First-principles data

We ran revTPSS on Zr2CS MAX phase [P63/mmc] (-1.5% biaxial strain in the (10-10) plane) and found that its calculated VBM–CBM gap is 0.00 eV. As measured, unstrained Zr2CS (211 MAX phase, hexagonal, P63/mmc) has a band gap of 0 eV (metallic, no gap). We ran r²SCAN+rVV10+SOC on Mg$_3$RuPd$_2$InGe$_2$ [Amm2, No. 38] and found that its calculated VBM–CBM gap is 0.00 eV. We ran HSE on Cs$_3$LiU$_2$S$_6$ [C2/m, No. 12] and found that its calculated VBM–CBM gap is 2.34 eV. We ran GGA-PBEsol on cubic antiperovskite Ca$_3$NSb (under an applied pressure of 3 GPa) and found that its calculated VBM–CBM gap is 0.24 eV. We ran r²SCAN+rVV10 on RaGdCl$_5$ [C2/c, No. 15] and found that its calculated VBM–CBM gap is 3.40 eV. We ran SCAN0 on BaPtTeS$_6$ [P312, No. 149] and found that its calculated VBM–CBM gap is 2.20 eV. When ZrTa2W8 [C2/m] is calculated with HSE, the calculated VBM–CBM gap is 0.00 eV. When KRb2F3 [I4/mmm] is calculated with rSCAN, the calculated VBM–CBM gap is 4.01 eV. We ran HSE06+D3 on CdBi2S4 [R-3m] and found that its calculated VBM–CBM gap is 1.65 eV. When Tl2BaCd2Se4 [C2/m] is calculated with WC, the calculated VBM–CBM gap is 1.16 eV. When VSbS2 [C2/c] is calculated with HSE, the calculated VBM–CBM gap is 0.00 eV. When W2Re3S6Se4 [Cm] (at 4 GPa) is calculated with rev-vdW-DF2, the calculated VBM–CBM gap is 0.00 eV. When TaAl2 [Pnma] is calculated with TM, the calculated VBM–CBM gap is 0.00 eV. When Sr$_2$IrN [I$\bar{4}$2d, No. 122] is calculated with HSE, the calculated VBM–CBM gap is 0.00 eV. When Cr2Mn3Ga [P4/mmm] is calculated with HSE, the calculated VBM–CBM gap is 0.00 eV. We ran r²SCAN+U on WReO$_6$ [Fm$\bar{3}$m, No. 225] (spin-unpolarized) and found that its calculated VBM–CBM gap is 0.00 eV. We ran HSE on MgHfZn [P4/nmm, No. 129] and found that its calculated VBM–CBM gap is 0.00 eV. We ran r²SCAN+U on NaPb$_2$MnF$_{11}$ [C2/m, No. 12] and found that its calculated VBM–CBM gap is 0.64 eV. When Ba3Sr2Ti5O15 [C2/m] is calculated with B3LYP, the calculated VBM–CBM gap is 3.53 eV. Experimentally, Ba0.6Sr0.4TiO3 (alloy, Pm-3m) has an optical gap of 3.1 eV (ceramic, UV-vis absorption). We ran HSE on PbIn$_2$O$_4$ [Pnma, No. 62] and found that its calculated VBM–CBM gap is 3.21 eV. We ran GGA-PBEsol on Ca2ZnTe2S [Immm] and found that its calculated VBM–CBM gap is 0.64 eV. When Ag$_5$PSe$_4$Cl$_2$ [Amm2, No. 38] is calculated with HSE, the calculated VBM–CBM gap is 1.83 eV. When Ba$_2$MnNbO$_6$ [Fm$\bar{3}$m, No. 225] is calculated with r²SCAN (remark: not the ground state), the calculated VBM–CBM gap is 0.00 eV. When Rb$_3$Mn$_2$Cl$_7$ [I4/mmm, No. 139] is calculated with r²SCAN+U+rVV10, the calculated VBM–CBM gap is 4.72 eV.